Calculated properties

Crystal	Space group	Case	Functional	Average volume per atom [Å^3/atom]	measured
AgAl5	#12	-	DFT (PBEsol)	16.3	-
La6IrGe2	P-62m	-	r2SCAN meta-GGA	28.8	-
LuNbO4	#141	-	DFT (PBEsol)	13.9	-
Ni4Pt3	#146	-	r2SCAN meta-GGA	12.9	-
YSc2AlN4	#166	-1.6% biaxial strain in the (10-10) plane	DFT (PBEsol)	11.0	-
L12 ScGa3	#221	-	r2SCAN meta-GGA	16.9	volume 17.17 Å³/atom (diffraction)
Hf3NiZn2Al3	P-62m	-	r2SCAN meta-GGA	16.3	-
TaBeB	P-62m	-	r2SCAN meta-GGA	10.2	-